Simulation summary

With GGA-PBEsol, we obtain for gadolinium vanadate (space group P4/nbm) (under uniaxial strain of -2% in the [110] direction) a lowest zone-center optical phonon frequency (negative if imaginary) of 103.4 cm-1. Calculations on YMnS3 (space group Pnma) with r²SCAN yield a plasma frequency of 0.52 eV, a v_F,rms of 1.30 ×10⁵ m/s, a ρ_0 × λ of 269 ×10⁻¹⁶ Ω m², a lowest free-carrier plasma energy of 0.45 eV, a largest principal plasma frequency of 0.63 eV and a product of resistivity and electron mean free path along the most favourable axis of 180 ×10⁻¹⁶ Ω m². With r²SCAN, we obtain for Sc4Hf2Ta4SnC8 (space group P2/m) a maximum local magnetic moment of 0.10 μB, a μ_0M of 0.04 T and a Fermi-level spin polarization magnitude of 11 %. Calculations on holes in magnesium germanium phosphide (space group I-42d) with PBEsol on HSE06 bands with spin–orbit coupling yield an a-axis drift mobility (300 K) of 260 cm² V⁻¹ s⁻¹ and a μ_drift (∥ c, 300 K) of 450 cm² V⁻¹ s⁻¹. With r²SCAN+D3(BJ), we obtain for Sb4Te4SeS (space group P2/m) a lowest zone-center optical phonon frequency (negative if imaginary) of 42.15 cm-1. With r²SCAN+rVV10 with dielectric-dependent hybrid r²SCAN band edges, we obtain for a ZnSnAs2(110)/AgInS2(110) stack (remark: not checked against measurements) a barrier height for holes going from ZnSnAs2 to AgInS2 of 1.09 eV and a barrier height for electrons going from AgInS2 to ZnSnAs2 of -0.04 eV. Calculations on C8H8OS2 (space group P2_1) with r²SCAN+rVV10 yield a distance between the nearest carbon and hydrogen atoms of 1.08 Å, a smallest carbon–carbon separation d_min of 1.39 Å, a distance between the nearest oxygen and sulfur atoms of 1.49 Å and a distance between the nearest carbon and sulfur atoms of 1.85 Å. With r²SCAN+rVV10, we obtain for TaOF3 (space group Cmcm) (at 600 K) a phonon thermal conductivity parallel to c of 5.0 W/(m K). Calculations on BaCa3Au (space group Pm-3m) with r²SCAN yield a μ_0M of 0.017 T and a P(E_F) of 10 %. With DFT-LDA, we obtain for discandium carbide (space group P-3m1) (+1% biaxial strain in (0001), no Poisson relaxation) a DOS near E_F (about ±0.2 eV) of 0.997 states/eV per atom and a mean Fermi speed of 2.020 10⁵ m/s. With r²SCAN+rVV10 with HSE06 band edges, we obtain for a KPrS2(10-14)/B6As(10-11) stack (remark: 4f levels left out) a barrier height for holes going from KPrS2 to B6As of -0.70 eV and a barrier height for electrons going from B6As to KPrS2 of -1.02 eV. With r²SCAN+U, we obtain for ScGaCr2O6 (space group R3) an electric field gradient V_zz at Sc of 2.98 ×10²¹ V/m², an electric field gradient asymmetry η at the scandium nucleus of 0.00, a Sc quadrupolar coupling magnitude of 15.8 MHz, a highest zero-field quadrupole resonance frequency of the Sc nuclei of 3.39 MHz, an electric field gradient V_zz at Ga of 2.94 ×10²¹ V/m² and an electric field gradient asymmetry η at the gallium nucleus of 0.00. With r²SCAN, we obtain for ZrCo2P2 (space group I4/mmm) a distance between the nearest cobalt and phosphorus atoms of 2.19 Å and a distance between the nearest zirconium and phosphorus atoms of 2.85 Å. With GGA-PBEsol, we obtain for chrome carbide (space group P4/mbm) (biaxial ε_∥ = +1%, (110) plane) a mean atomic volume of 8.3 Å3/atom. As measured, unstrained Cr3C2 (Pnma) has a volume of 9.02 Å³/atom (diffraction). With r²SCAN, we obtain for LaAu3Ge2 (space group C2/m) a Fermi-level density of states of 0.28 per eV per atom. With r²SCAN, we obtain for La2Pd3AlGe4 (space group P-4m2) an interband imaginary permittivity ε″ at 3 eV of 14 and an interband imaginary permittivity ε″ at 5 eV of 8.1. With WC, we obtain for stannite Cu2CdGeTe4 (under uniaxial strain of -1% in the [001] direction) a computed band gap of 0.00 eV. Calculations on C15H15ClN4O4 (space group P-1) with r²SCAN+rVV10 yield an energy above the convex hull of 364 meV atom⁻¹, an atomization energy per atom of 4.82 eV per atom and a density ρ of 1.58 g/cm3. With r²SCAN+rVV10, we obtain for β-aluminum telluride a CB effective mass m_n* within the layers of 0.63 m_e, an electron density-of-states effective mass of 2.8 m_e, an effective DOS N_c (T = 300 K) of 1.2e+20 cm⁻³, a ΔE to next CB of 0.00 eV, a hole mass of 1.6 m_e and a hole effective mass parallel to the layers of 1.1 m_e. Calculations on the Mg0.0625Zn0.9375O/Mg0.1875Zn0.8125O heterojunction on ZnO(0001) with HSE06 with spin–orbit coupling (remark: this method failed a lab check: barrier for holes) yield a barrier height for holes going from Mg0.0625Zn0.9375O to Mg0.1875Zn0.8125O of 0.091 eV. With r²SCAN+rVV10, we obtain for BaMgSi (space group Pnma) a mean atomic volume of 27.4 Å3/atom. As measured, BaMgSi (P4/nmm) has a volume of 27.88 Å³/atom (diffraction). Calculations on BaWS4 (space group I4_1/a) with HSE06+D3 yield a mean atomic volume of 27.1 Å3/atom. Calculations on La2OSe2 (space group P2_1/c) with r²SCAN yield a bulk/shear modulus ratio of 2.24, a speed of sound (longitudinal) of 4.38 km/s, a speed of sound (transverse waves) of 2.32 km/s, a Debye-averaged speed of sound of 2.59 km/s, a Debye temperature (Θ_D) of 264 K and a κ_L,min of 0.59 W/(m K). Calculations on ZrTi2S (space group Cmcm) with r²SCAN yield an elastic modulus c11 of 252 GPa, an elastic modulus c12 of 81.9 GPa, an elastic modulus c13 of 104 GPa, an elastic modulus c22 of 278 GPa, an elastic modulus c23 of 85.8 GPa and an elastic modulus c33 of 235 GPa. Calculations on the (10-110) surface of PbSb2Te4 (space group R-3m) (ending in Te over Sb, from the bulk band edges) with r²SCAN+rVV10 yield an E_vac − E_CBM of 4.03 eV. With r²SCAN+rVV10 with HSE06 band edges, we obtain for R-3m CdCl2(0001) on P21/m PbTi3O7(001) a barrier height for holes going from CdCl2 to PbTi3O7 of -2.26 eV and a barrier height for electrons going from PbTi3O7 to CdCl2 of -0.687 eV. Calculations on PdP4 (space group C2/c) with r²SCAN yield a smallest phosphorus–phosphorus separation d_min of 2.19 Å and a distance between the nearest palladium and phosphorus atoms of 2.40 Å. Calculations on substitutional Pb on the In site in silver indium telluride (space group Pna2_1) (site fraction 1/8) with HSE yield a computed width of the largest electronic gap close to E_F of 0.448 eV, a computed gap between the highest occupied and lowest unoccupied levels of 0.248 eV, a total spin magnetic moment of the cell of 1 μB and a maximum site-projected spin moment of 0.143 μB. As measured, undoped AgInTe2 (chalcopyrite, I-42d) has a band gap of 0.96 eV. Calculations on SrZn2P2 (space group P-3m1) (at 300 K) with r²SCAN yield a median free path ℓ of the phonons that carry heat of 52 nm, a median group velocity of heat-carrying phonons of 2.7 km/s and a median lifetime of heat-carrying phonons of 19 ps. With r²SCAN, we obtain for Li5In4 (space group P-3m1) an enthalpy of formation of -0.38 eV per atom. Calculations on NiAu2Zn (space group Pmmm) with r²SCAN (remark: without LO-TO splitting) yield a highest Γ-point phonon frequency of 200 cm-1. With r²SCAN with HSE06 band edges, we obtain for a Mo interstitial defect in cubic dysprosium oxide (at the allowed chemical potentials that minimize its formation energy) (remark: further charges may be stable) a defect formation energy ΔH_D,q (q = +5, E_F = E_V) of -7.28 eV, a defect formation energy ΔH_D,q (q = +4, E_F = E_V) of -6.18 eV, a defect formation energy ΔH_D,q (q = +3, E_F = E_V) of -4.84 eV, a defect formation energy ΔH_D,q (q = +2, E_F = E_V) of -1.96 eV, a defect formation energy ΔH_D,q (q = +1, E_F = E_V) of 1.16 eV and a defect formation energy ΔH_D,q (q = 0, E_F = E_V) of 5.31 eV.